* SnCrTlS₄ (P2/m): DFT-HSE06 computed Eg 1.22 eV
* Cu₈Li₁₅Si₈ (F-43m): r2SCAN, from the optical spectrum plasma frequency ωp of the free electrons 6.44 eV
* AlSc₂C₂ (I4/mmm): r2SCAN+rVV10 volume 13.7 Å^3/atom
* 1T-TiSe₂ (P-3m1), two-dimensional structure, 2-layer: r2SCAN+D3(BJ)-ATM cleaving energy 0.34 J m⁻²
* Hg₂CdO₆S (P-1): DFT-r2SCAN ΔEf -1.11 eV per atom
* Pd2AuSbSn (P3m1): DFT-PBEsol lowest q = 0 optical phonon frequency ν_opt (minus sign if imaginary) 50.19 cm-1
* Ni₅Mg (F-43m): DFT-r2SCAN mass density 7.39 g cm⁻³, atomisation energy per atom 4.12 eV per atom, density of states at the Fermi energy 1.137 per eV per atom
* Zn₃CdF₈ (C2/m): GLLB-SC (remark: doubtful) orientationally averaged effective hole mass (harmonic average) 2.887 m₀
* RuSc (Pm-3m), cell parameters taken from ScAg: DFT-PBE mean density of states in a window of roughly ±0.2 eV centred on EF 1.242 states/eV per atom, average Fermi velocity 4.193 10⁵ m/s
* TaS₂ (R-3m), two-dimensional structure, 3-layer: WC (remark: doubtful: it includes the strain energy of another functional's geometry) cleaving energy 0.15 J m⁻²
* KF (Fm-3m): DFT-PBE compression modulus 30 GPa [experiment: bulk modulus 32.3 GPa (single crystal, from single-crystal elastic constants)]
* NiVO₅P (C2/c): DFT-r2SCAN (remark: the magnetic order is undecided) largest local moment 1.68 μB, net magnetization 0.54 T, energy gain of the FM state over the most stable alternative spin configuration 1 meV per magnetic atom
* Zr₂N₂O (P1): DFT-PBE length of lattice vector a 5.487 Å, b-axis length 5.542 Å, lattice parameter c 10.26 Å, mass density 5.783 g cm⁻³, mean NN distance 2.089 Å, distance from zirconium to the closest atom in its first coordination shell 2.045 Å
* FeClF₂ (I4₁/amd): r2SCAN+U mass density 2.71 g cm⁻³
* BaCdBi (P-6m2): r2SCAN+rVV10 mass density 7.13 g cm⁻³, formation energy with respect to competing phases 142 meV/atom, atomisation energy per atom 2.69 eV per atom, density of states at the Fermi energy 0.81 per eV per atom
* MnOBr (P2₁/m): r2SCAN+rVV10 mass density 4.59 g cm⁻³, formation energy with respect to competing phases 56 meV/atom, atomisation energy per atom 4.19 eV per atom